Computed values

1. Cl6Gd3N (P-1): PBEsol ΔSCF, scaled to measurement first 4f-to-5d absorption energy E_abs of Ce(III) 3.18 eV, Eem(Ce³⁺, 5d → 4f) 2.82 eV